First-principles data

Calculations on sodium hydrosulfide (NaHS) [I4/m] ((001) biaxial strain, ε = +2.4%) with GW (G₀W₀@r2SCAN) yield a calculated band gap of 5.02 eV.
Calculations on In3B4 [R-3m] with DFT (r2SCAN) yield a calculated band gap of 0.00 eV.
With hybrid DFT (HSE06), we obtain for Li4PtSiO6 [C2] a calculated band gap of 4.35 eV.
Calculations on C12H14N2 [P21] with hybrid DFT (HSE06) yield a calculated band gap of 4.66 eV.
With TASK, we obtain for Zr3Pt2Si4 [C2/m] ((010) biaxial strain, ε = -0.75%) a calculated band gap of 0.00 eV.
With DFT (r2SCAN), we obtain for NiPtS2 [I4122] a calculated band gap of 0.00 eV.
Calculations on C32H30Cl2N6Pd [C2] with hybrid DFT (HSE06) yield a calculated band gap of 4.42 eV.
With hybrid DFT (HSE06), we obtain for NbON [P21/m] a calculated band gap of 2.44 eV. When NbON (P21/c) is measured, the band gap is 2.1 eV (film).